formula; space group; functional; remark; formation energy [eV/atom]; observed
hexagonal NaBi; #194; PET-MAD-S 1.6 (machine-learned potential); -; 0.05; NaBi (P4/mmm): formation enthalpy -15.6 kcal/mol (298 K)
tetragonal CsAgCl3; #139; r2SCAN+rVV10; -; -1.41; -
cubic Hf7Nb2N9; #225; r2SCAN meta-GGA; -; -1.73; -
hexagonal Nb3CN2; #189; r2SCAN meta-GGA; -; -1.04; -
tetragonal Ta3Nb4V; #123; r2SCAN meta-GGA; -; 0.01; -
ReGa4; Im-3m; r2SCAN meta-GGA; -; -0.14; -
NaNiO2; Pmmn; r2SCAN+U; -; -1.35; -
rhombohedral Rh4SiP; #166; r2SCAN meta-GGA; -; -0.81; -
BaPd12Si6; R-3m; r2SCAN meta-GGA; -; -0.69; -
tetragonal actinium oxyiodide (AcOI); #129; r2SCAN+rVV10; -; -3.11; -
tetragonal Sr4BiNTe; #107; r2SCAN+rVV10; -; -1.34; -
Ni6Au2SnPb11; Pm; MACE-MPA-0 (machine-learned potential); -; 0.04; -
hexagonal nickel diselenide (NiSe2); #194; DFT-LDA; doubtful: it includes the strain energy of another functional's geometry; -0.06; NiSe2 (Pa-3): formation enthalpy -109 kJ/mol (at 298 K)
orthorhombic Rb5Tl3O; #63; r2SCAN meta-GGA; -; -0.49; -
GeNbTe6; Pm; r2SCAN+rVV10; -; -0.14; -
Ta2AlC MAX phase; P63/mmc; r2SCAN meta-GGA; -; -0.59; -
tetragonal Be2SSe; #122; r2SCAN+D3(BJ); doubtful: it includes the strain energy of another functional's geometry; -1.09; -
ureyite (NaCrSi2O6); -; PBE+D3; -; -2.51; -
tetragonal MgRu4Sn6; #121; r2SCAN meta-GGA; -; -0.13; -
rhombohedral Ba2CoIrGa6; #166; r2SCAN meta-GGA; -; -0.48; -
Y2AgHg; Fm-3m; r2SCAN meta-GGA; -; -0.46; -
hexagonal Fe2Ni7; #189; PET-OMat-S (machine-learned potential); -; 0.00; -
hexagonal Y2VRu3; #194; r2SCAN meta-GGA; -; -0.35; -
tetragonal Pd6ZnAs; #123; r2SCAN meta-GGA; -; -0.28; -